Computed values

Within BEEF-vdW, NiCoCl6 (space group R-3m, No. 166) (remark: doubtful: the average over energy may be far from the value at the Fermi level itself, and can even change the other way) is found to have a density of states within about 0.4 eV of the Fermi level of 0.526 states/eV per atom.
AgCa2TeO6 (space group P1, No. 1) was studied in HSE03, where its density of states within about 0.4 eV of the Fermi level equals 0.235 states/eV per atom.
Within optB88-vdW, a neutral Ba-site vacancy (9-fold site) in AlBa2Te4 (space group P21/m, No. 11) (28-atom cell) (remark: doubtful) is found to have a density of states within about 0.4 eV of the Fermi level of 0.064 states/eV per atom.
A neutral Pd-site vacancy (site 2 of 5) in Pd12TaY3 (space group P4/mmm, No. 123) (32-atom cell) was studied in SOGGA, where its density of states within about 0.4 eV of the Fermi level equals 0.320 states/eV per atom.
A Sb atom occupying a Sn lattice site in SnTi4MgC2 (space group P-6m2, No. 187) (1 in 4) was studied in DFT (PBEsol), where its density of states within about 0.4 eV of the Fermi level equals 0.605 states/eV per atom.
Within DFT (r2SCAN), a neutral Rh-site vacancy (next to 2 In and 10 Rh) in InRh7 (space group Fm-3m, No. 225) (32-atom cell) is found to have a density of states within about 0.4 eV of the Fermi level of 1.070 states/eV per atom.
Zr2GaC (space group R3m) was studied in BEEF-vdW, where its density of states within about 0.4 eV of the Fermi level equals 0.447 states/eV per atom.
ordered ZrTe0.5Se0.5 (space group Pmc21, No. 26) was studied in vdW-DF-cx, where its density of states within about 0.4 eV of the Fermi level equals 0.431 states/eV per atom.
Within DFT (PBEsol), a neutral Pt-site vacancy (next to 4 Ni and 8 Pt) in NiPt2Fe (space group P4mm, No. 99) (32-atom cell) is found to have a density of states within about 0.4 eV of the Fermi level of 1.146 states/eV per atom, a spin polarisation near the Fermi level of -28.08 %, a net spin moment of the cell of 31.54 μB and a largest spin moment on one atom of 2.935 μB.
AgRh2Ge (space group P4/mmm, No. 123) (P4/mmm order with 67% unlike pairs) was studied in DFT (r2SCAN), where its density of states within about 0.4 eV of the Fermi level equals 0.665 states/eV per atom and its energy relative to the Fm-3m order equals 78.06 meV/atom.
Within DFT (PBEsol), Zn2Ti3O (space group P4132, No. 213) is found to have a density of states within about 0.4 eV of the Fermi level of 0.816 states/eV per atom, a shear modulus (Hill average) of 98.74 GPa, a Young's modulus (Hill average) of 245.6 GPa, an elastic constant C11 of 289.1 GPa, an elastic constant C12 of 95.01 GPa and an elastic constant C44 of 99.89 GPa.
Within HISS, Ga3AgPt2Pd2La2 (space group I212121, No. 24) is found to have a density of states within about 0.4 eV of the Fermi level of 0.440 states/eV per atom.
NiFe2B (space group I-4, No. 82) (+4.5% uniaxial strain along [100]) was studied in DFT (r2SCAN) (remark: doubtful: the cells may differ in a second way, such as a distortion that only some of them made, so their differences needn't come from the stated change), where its density of states within about 0.4 eV of the Fermi level equals 0.666 states/eV per atom, its spin polarisation near the Fermi level equals -49.45 %, its largest spin moment on one atom equals 2.799 μB, its energy relative to the unstrained cell equals 11.22 meV/atom and its uniaxial stress, positive in tension equals 1.666 GPa.
A Ba atom occupying a La lattice site in Cu3PdLa2As4 (space group P-4m2, No. 115) (1 in 8) was studied in HISS, where its density of states within about 0.4 eV of the Fermi level equals 0.253 states/eV per atom.
Neutral Pt on the Ca site in Pt3CaP (space group Pm, No. 6) (30-atom cell) was studied in DFT (r2SCAN), where its density of states within about 0.4 eV of the Fermi level equals 0.375 states/eV per atom.
When Fe3Ge (Pm-3m) is measured, the ordered moment is 2.2 μB (for Fe, magnetization and Mossbauer spectroscopy). Within OFR2, L12 Fe3Ge is found to have a density of states within about 0.4 eV of the Fermi level of 0.683 states/eV per atom, a spin polarisation near the Fermi level of -18.67 % and a largest spin moment on one atom of 2.392 μB.
Pt6CoSi7 (space group P4/mmm) was studied in DFT (r2SCAN), where its density of states within about 0.4 eV of the Fermi level equals 0.383 states/eV per atom.
A neutral O vacancy in CsTe2O6 (space group Fd-3m) (36-atom cell) was studied in mBEEF, where its density of states within about 0.4 eV of the Fermi level equals 0.047 states/eV per atom.
PdPt2NiGe2 (space group P3m1) was studied in DFT (r2SCAN), where its density of states within about 0.4 eV of the Fermi level equals 0.337 states/eV per atom.
Within hybrid DFT (HSE06), a Co atom occupying a Si lattice site in B20 NiSi (1 in 16) is found to have a density of states within about 0.4 eV of the Fermi level of 0.229 states/eV per atom.
Within r²SCAN+SOC, a neutral Pt vacancy in RhPt2B (space group Pmmn) (32-atom cell) is found to have a density of states within about 0.4 eV of the Fermi level of 0.643 states/eV per atom.
Within LAK, Cu3Ni (space group I4/mmm, No. 139) is found to have a density of states within about 0.4 eV of the Fermi level of 0.442 states/eV per atom.
A Zr atom occupying a Bi lattice site in Bi2PtNiO8 (space group P2/m, No. 10) (1 in 4) was studied in LDA+U, where its density of states within about 0.4 eV of the Fermi level equals 0.363 states/eV per atom, its spin polarisation near the Fermi level equals 5.80 %, its net spin moment of the cell equals 4.104 μB and its largest spin moment on one atom equals 1.722 μB.
Within DFT (r2SCAN), neutral Sc on the Mn site in Rh6MnSc (space group Pmmm, No. 47) (32-atom cell) is found to have a density of states within about 0.4 eV of the Fermi level of 0.928 states/eV per atom, a spin polarisation near the Fermi level of 4.86 %, a net spin moment of the cell of 3.623 μB and a largest spin moment on one atom of 3.856 μB.